Calculated properties

Q: What does DFT-PBEsol give for ZnTe (zinc telluride) [P6_3mc] ((0001) plane strained biaxially by +1%)?
A: The volume is 28.1 Å³/atom.
In the lab, unstrained ZnTe (F-43m) shows a volume of 28.22 Å³/atom (diffraction).

Task: estimate the DFT-r2SCAN result for Ga4Ir4Ca3 [I-43m].
Answer: volume 20.1 Å³/atom

Task: estimate the DFT-r2SCAN result for Ru2SrO6 [P-31m].
Answer: volume 13.6 Å³/atom

Task: estimate the DFT-r2SCAN result for Cu4NaS4 [P-3m1].
Answer: volume 16.8 Å³/atom

Q: What does PET-OMat-S (machine-learned potential) give for NaSbSe3 [C2/m]?
A: The volume is 31.3 Å³/atom.

Task: estimate the DFT-r2SCAN result for Pt3PdNi4 [P4mm].
Answer: volume 13.0 Å³/atom

Task: estimate the DFT-r2SCAN result for Pd29Se4 [P-42m].
Answer: volume 16.6 Å³/atom

Task: estimate the r²SCAN+rVV10 result for C8H12CuN6O8 [P2_1/c].
Answer: volume 9.2 Å³/atom

Q: What does r²SCAN+rVV10 give for Na6Hf2O7 [P-1]?
A: The volume is 12.7 Å³/atom.

Q: What does DFT-r2SCAN give for ScHfPS2 [P3m1]?
A: The volume is 22.1 Å³/atom.

Q: What does r²SCAN+U give for NiBa2Te3O12 [R-3m]?
A: The volume is 14.4 Å³/atom.

Q: What does r²SCAN+rVV10 give for PuRaBr6 [R-3]?
A: The volume is 37.8 Å³/atom.